Calculated properties

Crystal; Symmetry; Case; measured; Theory; Remark; Result
InAlO3; P63/mmc; Al vacancy; -; r²SCAN with HSE06 band edges; further charges may be stable; "unpaired electron number in the q = +2 state 3; unpaired electron number in the q = 0 state 3; unpaired electron number in the q = -2 state 1; unpaired electron number in the q = -3 state 0.00"
tetragonal ZrMoAl₆; No. 123; -; -; r²SCAN; -; "real permittivity ε′ at 633 nm 8.4; Im(ε) at 633 nm 24"
hexagonal Hf₃Ti₃CoSb₂; No. 189; -; -; PBEsol+DMFT; -; "max. long-lived d moment (PM state) 0.235 μ_B; largest instantaneous d-shell moment m_inst 1.678 μ_B; m*/m_band 1.204"
monoclinic Co₂Ge₃; No. 15; -; -; r²SCAN; -; stiffness matrix element C46 -3.7 GPa
orthorhombic CuPtPS₂; No. 36; -; -; r²SCAN; -; "ΔE_hull 0.0 meV/atom; E_coh 4.32 eV per atom; crystal density 7.08 g/cm³; formation energy E_f calculated with spin–orbit coupling (SOC) -0.546 eV per atom"
CuScTe2; C2/m; -; -; r²SCAN+rVV10; -; "density-of-states mass of conduction electrons 1.6 m0; effective conduction band density of states (300 K) 4.9e+19 per cm³; energy separation between the two lowest conduction bands 0.08 eV; hole effective mass mh* 0.39 m0; hole density-of-states effective mass 0.49 m0; NV (300 K) 8.6e+18 per cm³"
Hg(PF6)Cl; C2; -; -; r²SCAN+rVV10 shifted to the HSE06 gap; -; "long-wavelength index of refraction 1.66; ion-clamped dielectric constant 2.76; optical constant n at 589 nm 1.70; long-wavelength refractive-index anisotropy 0.335; refractive-index anisotropy at 589 nm 0.393; Abbe number (νd) 24"
BaSrO2; R-3m; Sr vacancy; -; r²SCAN with HSE06 band edges; further charges may be stable; "zero-phonon line (ZPL) for electron capture at q = -1 2.96 eV; lattice relaxation energy for electron capture by the -1 charge state 0.75 eV; mean phonon energy of the q → q − 1 electron-capture transition with q = -1 35 meV; HR factor S, lower limit (e⁻ capture, charge state -1) 21.2; classical barrier height Eb for radiationless electron capture at defect charge -1 1.65 eV; emission peak energy for radiative electron capture in charge state -1 2.22 eV"
tetragonal VTl₂F₄; No. 139; ε_biax = +2.4% in the (001) plane, all other strains zero; -; r²SCAN; -; total magnetic moment per atom 0.43 μB/atom
C20H24N2O6; P-1; -; -; HSE; -; calculated band gap 3.59 eV
R-3m SrSn2As2(0001) on Fm-3m CeO2(111); -; -; -; r²SCAN+rVV10 with HSE06 band edges; this method failed a lab check: a barrier's change between two metals on one substrate; "electron barrier height 0.75 eV; hole barrier height 2.73 eV"
Na3V(BO3)(PO4); P21/m; -; -; r²SCAN with spin–orbit coupling; -; m_orb(V) for M ∥ b -0.038 μ_B
rhombohedral NaHoS₂; No. 166; -; -; r²SCAN; -; "bulk/shear modulus ratio 1.47; longitudinal wave velocity 4.55 km/s; transverse speed of sound 2.72 km/s; average elastic wave velocity vm 3.01 km/s; Debye temperature θD 318 K; amorphous limit of the lattice thermal conductivity 0.70 W/(m·K)"
trigonal Ti₃S₄Te₂; No. 164; (0001)-plane biaxial strain: -2.25%; -; sX-LDA; -; average DOS within approximately ±0.2 eV of the Fermi level 0.276 states/eV per atom
Ti2Pt9Zn; P4/mmm; neutral Ti vacancy, 24-atom cell, from the pure elements; -; HSE; doubtful: it includes the strain energy of another functional's geometry; defect formation energy 5.15 eV
tetragonal CuMg₁₄ZnO₁₆; No. 123; -; -; r²SCAN; -; "first-order pressure coefficient of the electronic gap -7.7 meV/GPa; calculated bandgap volume deformation potential αV 1.30 eV; modulus of hydrostatic compression 168 GPa"
trigonal Zn₂Mn₂Nb₂O₉; No. 165; 300 K; -; r²SCAN+U; -; "frequency at 50% cumulative lattice thermal conductivity for 100 nm grains 74 cm⁻¹; frequency at 90% cumulative lattice thermal conductivity for 100 nm grains 296 cm⁻¹"
monoclinic C₁₆H₁₀CoN₁₂; No. 12; -; -; HSE; -; calculated band gap 3.92 eV
monoclinic Na₂MoO₂F₄; No. 14; -; -; r²SCAN; -; "density-of-states mass of conduction electrons 27 m0; effective conduction band density of states (300 K) 3.6e+21 per cm³; energy separation between the two lowest conduction bands 0.00 eV; hole effective mass mh* 12 m0; hole density-of-states effective mass 7.9 m0; NV (300 K) 5.5e+20 per cm³"
rhombohedral NaLiTlSb; No. 160; -; -; GGA-PBEsol; "doubtful: it relaxed to a cell whose proportions differ from the given one's by over 8%; without LO-TO splitting"; ω_max(Γ) 354 cm⁻¹
skippenite (Bi₂TeSe₂); No. 166; electrons; -; r²SCAN with spin–orbit coupling; The undoped crystal's own electrons and holes change the coefficient by 10 μV/K or more up to 10¹⁸ per cm³ at 300 K, up to 10¹⁹ at 600 K and up to 10²⁰ at 900 K, and the second set's often at heavier doping and lower temperature too. Those values hang on the gap, and on giving electrons and holes the same relaxation time. r2SCAN usually makes a gap too narrow. HSE06 gives these bands a gap of 0.19 eV; S (900 K, doping 1e+20 cm⁻³) -117 μV K⁻¹
Mn2GeO4; Pbam; -; refractive index = 2.04 (high-pressure form, orthorhombic, mean index); r²SCAN+U shifted to the HSE06 gap; -; "long-wavelength index of refraction 2.00; ion-clamped dielectric constant 3.99; optical constant n at 589 nm 2.04; long-wavelength refractive-index anisotropy 0.027; refractive-index anisotropy at 589 nm 0.028; lowest photon energy with direct absorption coefficient α_dir ≥ 1 μm⁻¹ 3.73 eV"
In2Mo2O7(SeO3)2·H2O; C2/c; -; volume = 13.02 Å³/atom (293 K, diffraction); r²SCAN; -; volume 13.2 Å^3/atom
orthorhombic Mg₂GaTaN₄; No. 31; 300 K; -; r²SCAN; -; "κ_lat (a axis) 59 W/(m·K); lattice thermal conductivity along the b axis 40 W/(m·K); c-axis lattice thermal conductivity 46 W/(m·K)"